First-principles data

compound & space group & case & method & remark & result & observed \\
\hline
InGaS3 & P61 & at 600 K & r2SCAN meta-GGA & - & lattice thermal conductivity 1.7 W/(m K); isotopically pure lattice thermal conductivity 1.8 W/(m K); lattice thermal conductivity in 100 nm grains 1.1 W/(m K); lattice thermal diffusivity 1.0 mm²/s; isochoric heat capacity 1.68 MJ/(m³ K); heat capacity weighted anharmonic linewidth percent of frequency 3.8 & - \\
CuAlP$_2$Se$_6$ & R3, #146 & at 600 K & r²SCAN+rVV10 & - & lattice thermal conductivity 0.95 W/(m K); isotopically pure lattice thermal conductivity 0.96 W/(m K); lattice thermal conductivity in 100 nm grains 0.80 W/(m K); lattice thermal diffusivity 0.54 mm²/s; isochoric heat capacity 1.75 MJ/(m³ K); heat capacity weighted anharmonic linewidth percent of frequency 6.8 & - \\
coesite (silica) & C2/c, #15 & at 300 K & r2SCAN meta-GGA & - & lattice thermal conductivity (a) 9.1 W/(m K); lattice thermal conductivity (b) 6.6 W/(m K); lattice thermal conductivity (c) 9.0 W/(m K) & SiO2 (P3221): thermal conductivity 6.21 W/(m K) (in the basal plane, 300 K, TPRC recommended value from measurements); SiO2 (quartz, P3121): thermal conductivity 13 W/(m K) (single crystal, along c, 298 K) \\
Mg2Al2S5 & P-3m1 & at 300 K & r²SCAN+rVV10 & - & lattice thermal conductivity 11 W/(m K); isotopically pure lattice thermal conductivity 11 W/(m K); lattice thermal conductivity in 100 nm grains 7.1 W/(m K); lattice thermal diffusivity 6.0 mm²/s; isochoric heat capacity 1.80 MJ/(m³ K); heat capacity weighted anharmonic linewidth percent of frequency 1.3 & - \\
SbAs$_2$P & Pm, #6 & at 600 K & r²SCAN+rVV10 & metallic, and in good metals electrons carry most of the heat; the lattice part leaves out scattering by electrons, so may be too high & lattice thermal conductivity 2.9 W/(m K); isotopically pure lattice thermal conductivity 2.9 W/(m K); lattice thermal conductivity in 100 nm grains 2.4 W/(m K); lattice thermal diffusivity 1.7 mm²/s; isochoric heat capacity 1.71 MJ/(m³ K); heat capacity weighted anharmonic linewidth percent of frequency 2.2 & - \\
MnIn$_2$TiO$_6$ & R3, #146 & at 600 K & r²SCAN+U & - & lattice thermal conductivity 3.6 W/(m K); isotopically pure lattice thermal conductivity 3.6 W/(m K); lattice thermal conductivity in 100 nm grains 2.7 W/(m K); lattice thermal diffusivity 1.1 mm²/s; isochoric heat capacity 3.28 MJ/(m³ K); heat capacity weighted anharmonic linewidth percent of frequency 5.1 & - \\
SrMg$_2$BiSb & P3m1, #156 & at 300 K & r²SCAN+rVV10 & - & lattice thermal conductivity (a) 5.3 W/(m K); lattice thermal conductivity (b) 5.3 W/(m K); lattice thermal conductivity (c) 4.2 W/(m K) & - \\
Ba$_3$SeS$_2$ & Immm, #71 & at 300 K & r²SCAN+rVV10 & - & lattice thermal conductivity (a) 5.2 W/(m K); lattice thermal conductivity (b) 5.5 W/(m K); lattice thermal conductivity (c) 5.0 W/(m K) & - \\
USb$_2$O$_6$ & C2/m, #12 & at 300 K & r²SCAN+rVV10 & - & lattice thermal conductivity (a) 4.0 W/(m K); lattice thermal conductivity (b) 9.3 W/(m K); lattice thermal conductivity (c) 2.2 W/(m K) & - \\
AgPtF$_6$ & P$\bar{1}$, #2 & at 300 K & r2SCAN meta-GGA & - & lattice thermal conductivity (a) 1.4 W/(m K); lattice thermal conductivity (b) 2.3 W/(m K); lattice thermal conductivity (c) 2.2 W/(m K) & - \\
MoCr$_2$Si$_6$ & C222, #21 & at 600 K & r2SCAN meta-GGA & - & lattice thermal conductivity 9.2 W/(m K); isotopically pure lattice thermal conductivity 9.4 W/(m K); lattice thermal conductivity in 100 nm grains 7.1 W/(m K); lattice thermal diffusivity 2.9 mm²/s; isochoric heat capacity 3.22 MJ/(m³ K); heat capacity weighted anharmonic linewidth percent of frequency 0.94 & - \\
ZnAs (zinc monoarsenide) & Pbca, #61 & at 300 K & r2SCAN meta-GGA & - & lattice thermal conductivity 3.3 W/(m K); isotopically pure lattice thermal conductivity 3.3 W/(m K); lattice thermal conductivity in 100 nm grains 1.9 W/(m K); lattice thermal diffusivity 1.6 mm²/s; isochoric heat capacity 2.03 MJ/(m³ K); heat capacity weighted anharmonic linewidth percent of frequency 3.9 & thermal conductivity 2 W/(m K) (295 K, total conductivity measured at 2-400 K) \\
CaMg$_6$NiO$_8$ & P4/mmm, #123 & at 300 K & r²SCAN+U & - & lattice thermal conductivity 16 W/(m K); isotopically pure lattice thermal conductivity 17 W/(m K); lattice thermal conductivity in 100 nm grains 8.4 W/(m K); lattice thermal diffusivity 5.0 mm²/s; isochoric heat capacity 3.22 MJ/(m³ K); heat capacity weighted anharmonic linewidth percent of frequency 1.6 & - \\
Sb$_2$O$_5$ (antimony(V) oxide) & C2/c, #15 & at 600 K & r2SCAN meta-GGA & - & lattice thermal conductivity 7.7 W/(m K); isotopically pure lattice thermal conductivity 7.7 W/(m K); lattice thermal conductivity in 100 nm grains 5.5 W/(m K); lattice thermal diffusivity 2.4 mm²/s; isochoric heat capacity 3.26 MJ/(m³ K); heat capacity weighted anharmonic linewidth percent of frequency 2.5 & - \\
Cs$_2$AgNbS$_4$ & Fddd, #70 & at 300 K & r²SCAN+rVV10 & - & lattice thermal conductivity 0.50 W/(m K); isotopically pure lattice thermal conductivity 0.50 W/(m K); lattice thermal conductivity in 100 nm grains 0.44 W/(m K); lattice thermal diffusivity 0.41 mm²/s; isochoric heat capacity 1.21 MJ/(m³ K); heat capacity weighted anharmonic linewidth percent of frequency 5.9 & - \\
MoCl$_3$ (molybdenum trichloride) & P$\bar{3}$1c, #163 & at 600 K & r²SCAN+U+rVV10 & - & lattice thermal conductivity (a) 2.3 W/(m K); lattice thermal conductivity (b) 2.3 W/(m K); lattice thermal conductivity (c) 0.45 W/(m K) & - \\
YMgGaS4 & Imma & at 600 K & r2SCAN meta-GGA & - & lattice thermal conductivity 2.9 W/(m K); isotopically pure lattice thermal conductivity 2.9 W/(m K); lattice thermal conductivity in 100 nm grains 2.0 W/(m K); lattice thermal diffusivity 1.5 mm²/s; isochoric heat capacity 1.87 MJ/(m³ K); heat capacity weighted anharmonic linewidth percent of frequency 4.5 & - \\
CdAlAsSe & R3m & at 600 K & r²SCAN+rVV10 & - & lattice thermal conductivity (a) 5.3 W/(m K); lattice thermal conductivity (b) 5.3 W/(m K); lattice thermal conductivity (c) 3.8 W/(m K) & - \\
Sr$_2$GaSbSe$_5$ & Cmc2$_1$, #36 & at 300 K & r²SCAN+rVV10 & - & lattice thermal conductivity (a) 1.9 W/(m K); lattice thermal conductivity (b) 0.65 W/(m K); lattice thermal conductivity (c) 0.80 W/(m K) & - \\
ordered W$_{0.75}$Mo$_{0.25}$Te$_{1.5}$Se$_{0.5}$ & P$\bar{6}$m2, #187 & at 600 K & r²SCAN+rVV10 & - & lattice thermal conductivity 10 W/(m K); isotopically pure lattice thermal conductivity 11 W/(m K); lattice thermal conductivity in 100 nm grains 6.2 W/(m K); lattice thermal diffusivity 6.2 mm²/s; isochoric heat capacity 1.68 MJ/(m³ K); heat capacity weighted anharmonic linewidth percent of frequency 0.71 & - \\
Mg$_4$Sb$_2$O$_9$ & P$\bar{3}$c1, #165 & at 600 K & r2SCAN meta-GGA & - & lattice thermal conductivity 5.1 W/(m K); isotopically pure lattice thermal conductivity 5.2 W/(m K); lattice thermal conductivity in 100 nm grains 3.8 W/(m K); lattice thermal diffusivity 1.5 mm²/s; isochoric heat capacity 3.52 MJ/(m³ K); heat capacity weighted anharmonic linewidth percent of frequency 2.7 & - \\
w-boron nitride & - & at 600 K & r2SCAN meta-GGA & - & lattice thermal conductivity 320 W/(m K); isotopically pure lattice thermal conductivity 470 W/(m K); lattice thermal conductivity in 100 nm grains 190 W/(m K); lattice thermal diffusivity 64 mm²/s; isochoric heat capacity 4.98 MJ/(m³ K); heat capacity weighted anharmonic linewidth percent of frequency 0.15 & - \\
La$_2$BiInO$_7$ & Imma, #74 & at 300 K & r2SCAN meta-GGA & - & lattice thermal conductivity (a) 4.5 W/(m K); lattice thermal conductivity (b) 5.3 W/(m K); lattice thermal conductivity (c) 4.7 W/(m K) & - \\
TcO$_3$F (pertechnetyl fluoride) & P2$_1$/c, #14 & at 300 K & r²SCAN+rVV10 & - & lattice thermal conductivity 1.6 W/(m K); lattice thermal conductivity in 100 nm grains 1.4 W/(m K); lattice thermal diffusivity 0.69 mm²/s; isochoric heat capacity 2.32 MJ/(m³ K) & - \\
orthorhombic NiGe & Pnma & at 600 K & r2SCAN meta-GGA & metallic, and in good metals electrons carry most of the heat; by r2SCAN, their part is 67 W/(m K) at 300 K; the lattice part leaves out scattering by electrons, so may be too high & lattice thermal conductivity 3.5 W/(m K); isotopically pure lattice thermal conductivity 3.5 W/(m K); lattice thermal conductivity in 100 nm grains 2.9 W/(m K); lattice thermal diffusivity 1.1 mm²/s; isochoric heat capacity 3.06 MJ/(m³ K); heat capacity weighted anharmonic linewidth percent of frequency 3.0 & - \\
Sr$_2$Si$_2$O$_5$(OH)$_2$·H$_2$O & Fdd2, #43 & at 300 K & r2SCAN meta-GGA & - & lattice thermal conductivity (a) 1.9 W/(m K); lattice thermal conductivity (b) 1.5 W/(m K); lattice thermal conductivity (c) 1.8 W/(m K) & - \\
AgMg$_2$GaS$_4$ & I$\bar{4}$2m, #121 & at 300 K & r2SCAN meta-GGA & - & lattice thermal conductivity (a) 3.7 W/(m K); lattice thermal conductivity (b) 3.7 W/(m K); lattice thermal conductivity (c) 3.1 W/(m K) & - \\
SrMnRhO$_6$ & P312, #149 & at 300 K & r2SCAN meta-GGA & - & lattice thermal conductivity 6.4 W/(m K); isotopically pure lattice thermal conductivity 6.4 W/(m K); lattice thermal conductivity in 100 nm grains 4.9 W/(m K); lattice thermal diffusivity 2.7 mm²/s; isochoric heat capacity 2.39 MJ/(m³ K); heat capacity weighted anharmonic linewidth percent of frequency 1.4 & - \\
Ru$_3$IrO$_8$ & Immm, #71 & at 300 K & r2SCAN meta-GGA & - & lattice thermal conductivity (a) 92 W/(m K); lattice thermal conductivity (b) 59 W/(m K); lattice thermal conductivity (c) 52 W/(m K) & - \\
AgPb$_4$O$_4$Cl & P4/n, #85 & at 300 K & r²SCAN+rVV10 & - & lattice thermal conductivity (a) 1.6 W/(m K); lattice thermal conductivity (b) 1.6 W/(m K); lattice thermal conductivity (c) 0.74 W/(m K) & - \\
BaCrSe2F & P21/m & at 600 K & r2SCAN meta-GGA & - & lattice thermal conductivity (a) 1.1 W/(m K); lattice thermal conductivity (b) 1.9 W/(m K); lattice thermal conductivity (c) 0.74 W/(m K) & - \\
α-quartz-type boron phosphate & - & at 300 K & r2SCAN meta-GGA & - & lattice thermal conductivity (a) 10 W/(m K); lattice thermal conductivity (b) 10 W/(m K); lattice thermal conductivity (c) 22 W/(m K) & - \\